With r2SCAN, we obtain for TiFeGa5 in P4/mmm an energy above the convex hull of 30 meV/atom, an atomisation energy per atom of 3.61 eV per atom, a N(EF) of 0.35 per eV per atom, a band value of the electronic specific heat coefficient of 5.81 mJ/(mol K²) and a volumetric mass density of 7.04 g/cm³.
With r2SCAN, we obtain for CaNiCu2 in R-3m an energy above the convex hull of 18 meV/atom, an atomisation energy per atom of 3.73 eV per atom, a N(EF) of 0.43 per eV per atom, a band value of the electronic specific heat coefficient of 4.08 mJ/(mol K²) and a volumetric mass density of 6.19 g/cm³.
With r2SCAN, harmonic, at constant volume, we obtain for D019 LaAl3 a r2SCAN harmonic phonon heat capacity at 298 K of 91.6 J/(mol K).
With PBEsol+DMFT, we obtain for RhZnSb(1 1 0) in F-43m (4.3 Å film) an electronic heat capacity coefficient of 5.031 mJ/(mol K²).
With PBEsol+DMFT, we obtain for Ti2FeCo2 in Immm an electronic heat capacity coefficient of 36.400 mJ/(mol K²).
Calculations on MgCu4Zn2 in I4/mmm with r2SCAN yield an energy above the convex hull of 83 meV/atom, an atomisation energy per atom of 2.94 eV per atom, a N(EF) of 0.31 per eV per atom, a band value of the electronic specific heat coefficient of 5.04 mJ/(mol K²) and a volumetric mass density of 7.19 g/cm³.
Calculations on SrLa14Mg in P4/mmm with r2SCAN yield an energy above the convex hull of 58 meV/atom, an atomisation energy per atom of 3.62 eV per atom, a N(EF) of 1.34 per eV per atom, a band value of the electronic specific heat coefficient of 50.6 mJ/(mol K²) and a volumetric mass density of 5.79 g/cm³.
Calculations on La2Mn2CGe2 in C2/m with PBEsol+DMFT yield an electronic heat capacity coefficient of 20.363 mJ/(mol K²).
When Bi2Pd (β, I4/mmm) is measured, the Sommerfeld coefficient is 7.56 mJ/(mol K²) (single crystal, specific heat). Calculations on Bi2Pd in Fm-3m with PBEsol+DMFT yield an electronic heat capacity coefficient of 2.349 mJ/(mol K²).
Calculations on amorphous Ge47In13Te40 with r2SCAN+rVV10 (remark: a learned potential made the glass) yield a vibrational entropy at 300 K of 5.28 k_B per atom and a zero-point energy (ZPE) of 22.5 meV/atom.
Calculations on Rb3FeO3 in C2/m with r2SCAN+U yield a vibrational contribution to the entropy at 50 K of 36.4 J/(mol K), a vibrational contribution to the entropy at 100 K of 93.1 J/(mol K), a vibrational contribution to the entropy at 200 K of 177.1 J/(mol K), a vibrational contribution to the entropy at 298 K of 235.9 J/(mol K), a vibrational contribution to the entropy at 600 K of 349.3 J/(mol K) and a vibrational contribution to the entropy at 1000 K of 436.8 J/(mol K).
With PBEsol+DMFT, we obtain for a (001)-oriented film of ZrTaSi (about 7 Å thick (on the ordered crystal's own axes), with Nb for the outermost Zr) an electronic heat capacity coefficient of 4.695 mJ/(mol K²).
Calculations on Ca3GeN in Pm-3m with r2SCAN, harmonic yield a r2SCAN vibrational entropy at 298 K of 157.0 J/(mol K), a highest Γ-point phonon frequency without LO-TO splitting (r2SCAN) of 351 cm-1, a largest-magnitude imaginary frequency in the r2SCAN phonon spectrum (shown as negative, 0 if none) of 0 cm-1, a min. optical phonon freq. at Γ (DFT-r2SCAN, neg. if imag.) of 118 cm-1, a mode-averaged phonon frequency ω_avg from the r2SCAN meta-GGA of 198 cm-1 and a r2SCAN ZPE of 36.7 meV/atom.
With PBEsol+DMFT, we obtain for Zr7Mo in P4/mmm an electronic heat capacity coefficient of 29.072 mJ/(mol K²).
Calculations on MnPd6As in P4/mmm with r2SCAN yield an energy above the convex hull of 105 meV/atom, an atomisation energy per atom of 4.13 eV per atom, a N(EF) of 0.59 per eV per atom, a band value of the electronic specific heat coefficient of 11.04 mJ/(mol K²) and a volumetric mass density of 10.66 g/cm³.
With r2SCAN, we obtain for NdRh3C in Pm-3m an energy above the convex hull of 0.0 meV/atom, a N(EF) of 0.13 per eV per atom, a band value of the electronic specific heat coefficient of 1.55 mJ/(mol K²) and a volumetric mass density of 10.39 g/cm³.
Calculations on Pd6Au5Al in Cmmm with r2SCAN yield an energy above the convex hull of 7 meV/atom, an atomisation energy per atom of 4.06 eV per atom, a N(EF) of 0.27 per eV per atom, a band value of the electronic specific heat coefficient of 7.8 mJ/(mol K²), a volumetric mass density of 14.34 g/cm³ and a formation energy with SOC of -0.287 eV per atom.
With PBEsol+DMFT, we obtain for Ru5CoNi2 in I4/mmm (at 4 GPa) an electronic heat capacity coefficient of 58.344 mJ/(mol K²).
With r2SCAN, we obtain for ZnPt2RhO6 in Cmmm an energy above the convex hull of 69 meV/atom, an atomisation energy per atom of 4.39 eV per atom, a N(EF) of 0.34 per eV per atom, a band value of the electronic specific heat coefficient of 8.0 mJ/(mol K²), a volumetric mass density of 9.79 g/cm³ and a formation energy with SOC of -0.876 eV per atom.
With r2SCAN, we obtain for TiMo2CoP4 in P-3m1 an energy above the convex hull of 41 meV/atom, an atomisation energy per atom of 5.07 eV per atom, a N(EF) of 0.56 per eV per atom, a band value of the electronic specific heat coefficient of 10.56 mJ/(mol K²) and a volumetric mass density of 6.29 g/cm³.
With r2SCAN, we obtain for Zr4Ga2CN in P-3m1 an energy above the convex hull of 78 meV/atom, an atomisation energy per atom of 6.16 eV per atom, a N(EF) of 0.33 per eV per atom, a band value of the electronic specific heat coefficient of 6.16 mJ/(mol K²) and a volumetric mass density of 6.65 g/cm³.
Calculations on Sr3SF3 in R-3 with r2SCAN yield a Cv (T = 50 K) of 42.0 J/(mol K), a Cv (T = 100 K) of 102.9 J/(mol K), a Cv (T = 200 K) of 149.8 J/(mol K), a Cv (T = 298 K) of 162.4 J/(mol K), a Cv (T = 600 K) of 171.5 J/(mol K) and a Cv (T = 1000 K) of 173.6 J/(mol K).
Calculations on SrAuSb in P-6m2 with r2SCAN+rVV10 yield an energy above the convex hull of 41 meV/atom, an atomisation energy per atom of 3.81 eV per atom, a N(EF) of 0.23 per eV per atom, a band value of the electronic specific heat coefficient of 1.62 mJ/(mol K²), a volumetric mass density of 7.99 g/cm³ and a formation energy with SOC of -0.968 eV per atom.
Calculations on Sr3Sn2N2 in P2_1/m with r2SCAN+rVV10 yield an energy above the convex hull of 30 meV/atom, an atomisation energy per atom of 3.95 eV per atom, a N(EF) of 0.19 per eV per atom, a band value of the electronic specific heat coefficient of 3.22 mJ/(mol K²), a volumetric mass density of 5.07 g/cm³ and a formation energy with SOC of -0.762 eV per atom.
Calculations on Co3Zn4 in I4/mmm with r2SCAN yield an energy above the convex hull of 70 meV/atom, an atomisation energy per atom of 2.86 eV per atom, a N(EF) of 0.39 per eV per atom, a band value of the electronic specific heat coefficient of 6.44 mJ/(mol K²) and a volumetric mass density of 8.38 g/cm³.
Calculations on antiperovskite Y3SnC with r2SCAN yield an energy above the convex hull of 0.0 meV/atom, an atomisation energy per atom of 5.43 eV per atom, a N(EF) of 0.44 per eV per atom, a band value of the electronic specific heat coefficient of 5.15 mJ/(mol K²), a volumetric mass density of 5.66 g/cm³ and a formation energy with SOC of -0.780 eV per atom.
In the lab, Ca2InN (Cmcm) shows a Sommerfeld coefficient of 4.24 mJ/(mol K²) (below 1.2 K, from the heat capacity, on a polycrystal). With PBEsol with the coupling to phonons, we obtain for Ca2InN in Cmcm a Sommerfeld coefficient of 4.98 mJ/(mol K²).
With PBEsol+DMFT, we obtain for ZrV2C in Cmcm (-2.4% biaxial strain in the (010) plane) an electronic heat capacity coefficient of 7.384 mJ/(mol K²).
With r2SCAN, we obtain for Rb2BaPt2(CN)8 in P4/mmm a Cv (T = 50 K) of 145 J/(mol K), a Cv (T = 100 K) of 231 J/(mol K), a Cv (T = 200 K) of 336 J/(mol K), a Cv (T = 298 K) of 391 J/(mol K), a Cv (T = 600 K) of 447 J/(mol K) and a Cv (T = 1000 K) of 481 J/(mol K).
With r2SCAN, we obtain for Ba6HfO8 in Fm-3m a Cv (T = 50 K) of 106 J/(mol K), a Cv (T = 100 K) of 204 J/(mol K), a Cv (T = 200 K) of 302 J/(mol K), a Cv (T = 298 K) of 336 J/(mol K), a Cv (T = 600 K) of 363 J/(mol K) and a Cv (T = 1000 K) of 370 J/(mol K).
Calculations on ScRhSnAl4 in P4/mmm (-0.5% biaxial strain in the (100) plane) with PBEsol+DMFT yield an electronic heat capacity coefficient of 5.432 mJ/(mol K²).
With PET-OMAD-S (machine-learned potential), we obtain for TiNb3 in Fm-3m a frequency of the lowest Γ-point optical mode (negative values denote imaginary frequencies) of 122.2 cm-1, an orientation-averaged linear thermal expansion coefficient αL(300 K) of 8.838 10⁻⁶/K, a Gruneisen gamma at 300 K of 1.518, a heat capacity Cp at 300 K of 97.12 J/(mol K) and an entropy (298.15 K) of 150.32 J/(mol K).